Calculated properties

[PBEsol+DMFT] Ru3Co2Ni [P3m1]: electronic heat capacity coefficient = 57.816 mJ/(mol K²)
[PET-OMAD-S (machine-learned potential)] half-Heusler TiNiSn [F-43m]: lowest q = 0 optical phonon frequency ν_opt (minus sign if imaginary) = 225.7 1/cm, mean linear thermal expansivity at room temperature = 9.015 10⁻⁶/K, Grüneisen parameter at room temperature = 1.480, constant-pressure heat capacity (Cp) at room temperature = 69.99 J/(mol K), entropy at 298.15 K = 87.87 J/(mol K); vs experiment: linear thermal expansion coefficient = 10.3 10⁻⁶/K (cubic half-Heusler, 295 K, temperature-dependent powder X-ray diffraction)
[r2SCAN meta-GGA] Cr4RuPt [F-43m]: convex hull distance ΔE_hull = 281 meV atom⁻¹, atomisation energy per atom = 4.20 eV per atom, D(EF) = 0.53 per eV per atom, bare electronic specific heat coefficient γ = 7.50 mJ/(mol K²), mass density = 11.37 g/cm³, formation energy with SOC = 0.122 eV per atom
[PBEsol+DMFT] TaFe2B4 [Immm]: electronic heat capacity coefficient = 29.561 mJ/(mol K²)
[r2SCAN+U] Li3Cu4CrO8 [C2/m]: convex hull distance ΔE_hull = 92 meV atom⁻¹, D(EF) = 0.21 per eV per atom, bare electronic specific heat coefficient γ = 8.0 mJ/(mol K²), mass density = 5.17 g/cm³
[r2SCAN+U] tetragonal Sr2NiMoO6: constant-volume heat capacity (Cv, 50 K) = 38 J/(mol K), constant-volume heat capacity (Cv, 100 K) = 95 J/(mol K), constant-volume heat capacity (Cv, 200 K) = 164 J/(mol K), constant-volume heat capacity (Cv, 298 K) = 199 J/(mol K), constant-volume heat capacity (Cv, 600 K) = 234 J/(mol K), constant-volume heat capacity (Cv, 1000 K) = 243 J/(mol K); vs experiment: heat capacity = 202.3 J/(mol K) (298.15 K, adiabatic calorimetry)
[PBEsol+DMFT] LaNiO2 [P4/mmm], (100)-plane biaxial strain: -2% (remark: doubtful: the differences between the cells may be largely numerical noise or rounding): electronic heat capacity coefficient = 24.992 mJ/(mol K²)
[r2SCAN meta-GGA] La2Pd9Ag [P4/mmm]: convex hull distance ΔE_hull = 53 meV atom⁻¹, atomisation energy per atom = 4.50 eV per atom, D(EF) = 0.66 per eV per atom, bare electronic specific heat coefficient γ = 18.8 mJ/(mol K²), mass density = 10.58 g/cm³
[r2SCAN meta-GGA] MoRu3Si2 [P4/mmm]: convex hull distance ΔE_hull = 0.0 meV atom⁻¹, atomisation energy per atom = 6.12 eV per atom, D(EF) = 0.36 per eV per atom, bare electronic specific heat coefficient γ = 5.04 mJ/(mol K²), mass density = 9.66 g/cm³
[PET-OMAD-S (machine-learned potential)] TiFeCoIn [F-43m]: lowest q = 0 optical phonon frequency ν_opt (minus sign if imaginary) = 227.1 1/cm, mean linear thermal expansivity at room temperature = 9.351 10⁻⁶/K, Grüneisen parameter at room temperature = 1.802, constant-pressure heat capacity (Cp) at room temperature = 93.00 J/(mol K), entropy at 298.15 K = 110.20 J/(mol K)
[r2SCAN meta-GGA] Ca5Rh3 [P63/mcm]: convex hull distance ΔE_hull = 62 meV atom⁻¹, atomisation energy per atom = 3.64 eV per atom, D(EF) = 0.44 per eV per atom, bare electronic specific heat coefficient γ = 8.32 mJ/(mol K²), mass density = 4.42 g/cm³
[PBEsol+DMFT] AgNiP [P4/nmm]: electronic heat capacity coefficient = 5.505 mJ/(mol K²)
[r2SCAN meta-GGA] BaAl2O4 [Ama2]: vibrational entropy at 50 K = 15.4 J/(mol K), vibrational entropy at 100 K = 43.4 J/(mol K), vibrational entropy at 200 K = 95.2 J/(mol K), vibrational entropy at 298 K = 139.3 J/(mol K), vibrational entropy at 600 K = 238.7 J/(mol K), vibrational entropy at 1000 K = 322.0 J/(mol K); vs experiment: BaAl2O4 (P63): standard entropy = 148.6 J/(mol K) (298 K)
[r2SCAN+rVV10] VO3 [C2/m]: constant-volume heat capacity (Cv, 50 K) = 16.4 J/(mol K), constant-volume heat capacity (Cv, 100 K) = 34.4 J/(mol K), constant-volume heat capacity (Cv, 200 K) = 58.8 J/(mol K), constant-volume heat capacity (Cv, 298 K) = 72.0 J/(mol K), constant-volume heat capacity (Cv, 600 K) = 89.2 J/(mol K), constant-volume heat capacity (Cv, 1000 K) = 95.2 J/(mol K)
[first-order quasi-harmonic phonons in HSE06 (with r2SCAN's k-mesh correction)] Sr3Ga4O9 [P-1]: orientationally averaged CLTE at room temperature calculated with HSE06 = 7.2 10⁻⁶/K, mean linear thermal expansion coefficient from 300 to 1000 K calculated with HSE06 = 8.4 10⁻⁶/K, HSE06 Grüneisen parameter γ at room temperature = 0.81, thermal pressure coefficient γV at room temperature calculated with HSE06 = 1.71 MPa/K, Reuss bound on the bulk modulus at room temperature calculated with the HSE06 hybrid functional = 78.8 GPa, specific heat at constant pressure at room temperature calculated with HSE06 = 315 J/(mol K)
[r2SCAN meta-GGA] La3NiWO6S3 [P63/m]: convex hull distance ΔE_hull = 0.0 meV atom⁻¹, atomisation energy per atom = 6.25 eV per atom, D(EF) = 0.09 per eV per atom, bare electronic specific heat coefficient γ = 2.8 mJ/(mol K²), mass density = 6.67 g/cm³, formation energy with SOC = -2.655 eV per atom
[r2SCAN meta-GGA] Ag2Se [Fm-3m]: convex hull distance ΔE_hull = 39 meV atom⁻¹, atomisation energy per atom = 2.85 eV per atom, D(EF) = 0.019 per eV per atom, bare electronic specific heat coefficient γ = 0.12 mJ/(mol K²), mass density = 7.50 g/cm³; vs experiment: Ag2Se (P212121): cohesive energy = 2.91 eV per atom (heats of formation), density = 8 g/cm³
[r2SCAN meta-GGA] SrPdIn [C2/m]: convex hull distance ΔE_hull = 26 meV atom⁻¹, atomisation energy per atom = 3.46 eV per atom, D(EF) = 0.47 per eV per atom, bare electronic specific heat coefficient γ = 3.30 mJ/(mol K²), mass density = 6.42 g/cm³
[r2SCAN meta-GGA] Ba2Cu4Sb3As [P-4m2]: convex hull distance ΔE_hull = 16 meV atom⁻¹, atomisation energy per atom = 3.57 eV per atom, D(EF) = 0.34 per eV per atom, bare electronic specific heat coefficient γ = 8.1 mJ/(mol K²), mass density = 7.07 g/cm³, formation energy with SOC = -0.551 eV per atom
[r2SCAN meta-GGA] Y3Co2In [P4/mmm]: convex hull distance ΔE_hull = 36 meV atom⁻¹, atomisation energy per atom = 4.33 eV per atom, D(EF) = 0.44 per eV per atom, bare electronic specific heat coefficient γ = 6.30 mJ/(mol K²), mass density = 6.28 g/cm³
[r2SCAN meta-GGA] K3NaZn2F9 [P-3m1]: convex hull distance ΔE_hull = 3 meV atom⁻¹, atomisation energy per atom = 3.68 eV per atom, D(EF) = 0.20 per eV per atom, bare electronic specific heat coefficient γ = 7.2 mJ/(mol K²), mass density = 3.59 g/cm³
[PBEsol+DMFT] Fe2Ni [Cmcm]: electronic heat capacity coefficient = 51.21 mJ/(mol K²)
[r2SCAN meta-GGA] Y8NiAg2 [Cm]: convex hull distance ΔE_hull = 92 meV atom⁻¹, atomisation energy per atom = 4.05 eV per atom, D(EF) = 0.87 per eV per atom, bare electronic specific heat coefficient γ = 22.4 mJ/(mol K²), mass density = 5.32 g/cm³
[r2SCAN meta-GGA] CaLa5Sn3 [P63/mcm]: convex hull distance ΔE_hull = 16 meV atom⁻¹, atomisation energy per atom = 4.23 eV per atom, D(EF) = 0.56 per eV per atom, bare electronic specific heat coefficient γ = 11.88 mJ/(mol K²), mass density = 6.24 g/cm³, formation energy with SOC = -0.734 eV per atom